First-principles data

When CuAu$_{2}$F$_{8}$ (copper gold fluoride) in P$\bar{1}$, #2 is calculated with r²SCAN+rVV10, the hole eff. mass (in-plane) is 3.3 m0, the density of states effective mass of holes is 7.2 m0, the hole effective density of states (Nv) at room temperature is 4.9e+20 cm⁻³, the ΔE to next VB (same spin) is 0.41 eV and the splitting between the highest spin-up and highest spin-down valence states is 0.45 eV. We ran r2SCAN meta-GGA on the Ca-Ni-Cu compound Ca$_{2}$Ni$_{3}$Cu in R$\bar{3}$m, #166 and found that its a-axis plasma energy is 3.5 eV and its c-axis plasma frequency is 3.9 eV. When Ag1 O6 Rh1 Te1 in P$\bar{3}$1c, #163 is calculated with r2SCAN meta-GGA, the largest sphere-integrated spin magnetisation is 0.49 μ_B. When Hf2 Mo1 Se3 Te3 in P3m1, #156 is calculated with r2SCAN meta-GGA, the average DOS within approximately ±0.2 eV of the Fermi level is 0.288 states/eV per atom. When Mn5GeSi2 in Cmcm is calculated with r2SCAN meta-GGA, the compression modulus is 142 GPa. When Dy1 Fe1 O6 Te1 in P$\bar{3}$1c, #163 is calculated with HSE06 hybrid DFT (remark: 4f moments left out), the largest absolute integrated magnetization in any Fe atomic sphere is 4.06 μ_B. We ran r²SCAN+rVV10 on ordered InSb$_{0.125}$P$_{0.875}$ in P3m1, #156 and found that its mass density is 4.92 g/cc, its formation energy with respect to competing phases is 26 meV per atom and its cohesive energy E$_{c}$ is 3.36 eV atom⁻¹. We ran r²SCAN with HSE06 band edges on a S-on-P substitution in magnesium tetraphosphide in P2$_{1}$/c, #14 (site 4e at 0.25 0.21 0.75) and found that its unpaired-spin count for q = +1 is 0.00, its unpaired-spin count for q = 0 is 1 and its unpaired-spin count for q = -1 is 0.00. When As1 In1 S4 in I$\bar{4}$, #82 is calculated with r²SCAN+rVV10, the EFG tensor eigenvalue V$_{zz}$ for In is 6.25 ×10²¹ V/m², the η of the EFG at In is 0.00, the magnitude of the In quadrupole coupling constant is 117 MHz, the highest-frequency In NQR line is 19.5 MHz, the EFG tensor eigenvalue V$_{zz}$ for As is 0.38 ×10²¹ V/m² and the η of the EFG at As is 0.00. In experiments on VS (Pnma), the volume is 14.11 Å³/atom (diffraction). When vanadium monosulfide in Pnma, #62 is calculated with r2SCAN meta-GGA, the atomic volume is 13.5 Å^3/atom. When the 1L PtS$_{2}$/TaN(100) interface is calculated with r²SCAN+rVV10 (remark: the sheet didn't stay whole), the interlayer distance is 2.45 Å, the contact work function is 3.11 eV and the vacuum level shift on adding the 2D layer is 2.06 eV. When Mg on In's site in SrLaInO4 in Pca21 is calculated with r²SCAN with HSE06 band edges (remark: further charges may be stable), the spectral width of the emission at room temperature (e⁻ capture, initial q = 0) is 0.66 eV. We ran r2SCAN meta-GGA on Ba$_{6}$Si (barium silicide) in P$\bar{1}$, #2 and found that its atomic volume is 55.2 Å^3/atom. When In2 Ir2 Mg1 Rh1 Y3 in Amm2, #38 is calculated with r2SCAN meta-GGA, the compression modulus is 107 GPa. When electrons in PtTiO4 in I41md is calculated with HSE06 with spin–orbit coupling, the thermopower at 900 K for a doping level of 1e+18 cm⁻³ is -709 μV/K, the thermopower at 900 K for a doping level of 1e+19 cm⁻³ is -511 μV/K, the thermopower at 900 K for a doping level of 1e+20 cm⁻³ is -316 μV/K and the thermopower at 900 K for a doping level of 1e+21 cm⁻³ is -144 μV/K. We ran r2SCAN meta-GGA on the Sc-Co-Zn compound ScCo$_{4}$Zn in F$\bar{4}$3m, #216 and found that its on-site magnetic moment m_Sc is -0.38 μ_B, its on-site magnetic moment m_Co is 1.76 μ_B and its on-site magnetic moment m_Zn is -0.06 μ_B.